Calculated properties

crystal	space group	system	functional	remark	result	lab value
tetragonal PbTiO3	-	+1.6% isotropic strain within the (001) plane	optB88-vdW	-	cell volume per atom 12.9 A^3/atom	unstrained PbTiO3 (P4mm): volume = 12.67 Å³/atom (158 K, diffraction)
cubic ordered SnTe0.75Se0.25	#221	-	PBE	-	cell volume per atom 31.6 A^3/atom	-
LuCu4Ga	F-43m	-	PBEsol, at 300 K with vibrations	-	finite-temperature volume V at 300 K (DFT-PBEsol, vibrations included) 14.13 A^3/atom	-
orthorhombic Hg2 La1 Ni1	#63	-	r2SCAN	-	formation energy from the elements -0.42 eV/atom	-
BaCuTeF	P4/nmm	-	r²SCAN+rVV10 with independent particles and HSE06's gap, where absorption reaches 1 per μm	-	photon energy at α = 1 × 10⁴ cm⁻¹ 2.60 eV	-
ZnTe doped to 10^17.4 cm⁻³ with arsenic and grown at 920 °C with the anion chemical potential a fraction 0.65 of the way from the anion-poor to the anion-rich limit	-	-	VASP (PBEsol with hybrid band edges)	in holes, at the solubility limit	log₁₀(doping limit/cm⁻³) 18.72	-
cubic Mg3 Pb1 Se4	#221	-	revPBE	doubtful: it includes the strain energy of another functional's geometry	ΔE_mix vs. Fm-3m PbSe and Fm-3m MgSe 116.4 meV per atom	-
orthorhombic Cd1 Cl2	#58	-	LDA	-	cell volume per atom 23.5 A^3/atom	Cd1 Cl2 (R-3m): volume = 24.94 Å³/atom (diffraction)
tetragonal Cs2 O8 Os1 W1	#121	-	r2SCAN	-	calculated Eg (direct) 1.20 eV	-
beta-RuP4	P-1	start: r²SCAN	G₀W₀@r²SCAN	-	minimum direct band gap Eg (G0W0 on r2SCAN) 1.81 eV; energy of the minimum direct gap above Eg in r²SCAN-based G₀W₀ 0.19 eV	band gap = 0.64 eV (h, triclinic, powder, 400 to 550 K, thermal gap, twice the resistivity activation energy, resistivity vs temperature)
tetragonal Cu1 Tl2 Tm5	#140	-	r2SCAN	-	theoretical density 10.68 g/cm^3; energy above the convex hull of competing phases 41 meV per atom; electronic density of states at the Fermi level N(EF) 0.85 per eV per atom	-
Y2RuRhB4	P21/m	-	PBE	-	formation energy from the elements -0.66 eV/atom	-
tetragonal C3 Hf1 Ti2	#139	-	PET-OMAD-S (machine-learned potential)	-	incompressibility 242 GPa	-
NdMn2Si2	I4/mmm	-	PBE	4f moments left out	maximum local moment m_max 1.93 μB; net magnetization 0.00 T; Fermi-level spin polarization magnitude 0.0 %; min(E_non-FM) − EFM -12 meV per magnetic atom	ordered moment = 2.83 μB (for Nd, 1.6 K, neutron diffraction), saturation moment per atom = 1.03 μB (ThCr2Si2 type, powder, 4.2 K, at 20 kOe, Faraday method)
tetragonal ordered Cd0.5Zn0.5S	#115	+1.2% isotropic strain within the (001) plane	PBE+D3(BJ)	-	lowest optical-branch frequency at the BZ center (negative for an imaginary mode) 54.65 1/cm	-
rhombohedral Co1 Ni1 Pd1 Ru1 Si8	#160	-	PET-OMat-S (machine-learned potential)	-	formation energy from the elements -0.34 eV/atom	-
MgHf2OsIr2	P4/mmm	-	r2SCAN	-	energy above the convex hull of competing phases 23 meV per atom; electronic density of states at the Fermi level N(EF) 0.16 per eV per atom	-
YAg2Sn	Fm-3m	on the lattice of YPd2Sn	LDA	doubtful	Fermi velocity averaged over the Fermi surface 8.512 10⁵ m/s	-
orthorhombic Na1 O4 V2	#59	-	r²SCAN+U	the magnetic order is undecided	maximum local moment m_max 1.37 μB; net magnetization 0.42 T; min(E_non-FM) − EFM 0.0 meV per magnetic atom	-
monoclinic O2 Si1 (010) surface	#9	thickness t = 4.4 Å	PBEsol	doubtful: it includes the strain energy of another functional's geometry	surface energy 0.54 J m⁻²	O2 Si1 (amorphous): mean surface energy = 0.259 J/m² (296 K, surface in air, HF solution calorimetry)
cubic Ni1 Sb1 Se1	#198	-	r2SCAN	-	total magnetic moment per atom 0.00 μB/atom	-
Ga	Cmce	-	PBE	-	density of states within about 0.2 eV of the Fermi energy 0.217 states/eV per atom; Fermi velocity averaged over the Fermi surface 7.931 10⁵ m/s	-
monoclinic Cu3 K1 Te2	#12	-	HSE06	-	calculated energy band gap 1.11 eV	-
Heusler LiNi2Sn (111) surface	-	non-spin-polarized	r²SCAN+rVV10	-	surface energy 1.44 J m⁻²	-
orthorhombic Br1 O4 S1 Sc1	#62	-	r²SCAN+rVV10	-	cell volume per atom 16.5 A^3/atom	-
rhombohedral GeTe	-	+2% isotropic strain within the (0001) plane	rSCAN	-	cell volume per atom 28.7 A^3/atom	unstrained GeTe (Fm-3m): volume = 26.81 Å³/atom (diffraction)
bismuth in the (001) face of silicon at +3 percent strain with the bromine chemical potential set to Δμ = −0.4 eV	-	-	VASP (PBE)	-	surface energy (E_surf) 0.662 J m⁻²; Δμ at which the surface clears -0.983 eV; distance to the nearest phase boundary 0.53 eV; segregation energy ΔE_seg -1.72 eV	-
tetragonal Mg2 Pt1	#140	-	the RPA on formation and cohesion (on PBEsol's orbitals)	-	E_f (RPA) -0.70 eV/atom	formation enthalpy = -195.6 kJ/mol, or -0.6758 eV/atom (powder, 298 K, solution calorimetry in tin)
monoclinic Ca3 Ga2 Si4 Tb7	#5	-	r2SCAN	-	formation energy from the elements -0.63 eV/atom	-
tetragonal B2 Mg2 Pd5 Zn1	#127	-	PBEsol, at 300 K with vibrations	-	finite-temperature volume V at 300 K (DFT-PBEsol, vibrations included) 13.39 A^3/atom	-
hexagonal ordered W0.5Mo0.5C (11-20) surface	#187	thickness t = 8.7 Å	BLYP	-	work function φ 3.92 eV	-
orthorhombic Al2 Ti1	#71	-	r2SCAN	-	cell volume per atom 16.1 A^3/atom	Al2 Ti1 (Cmmm): volume = 16.09 Å³/atom (diffraction)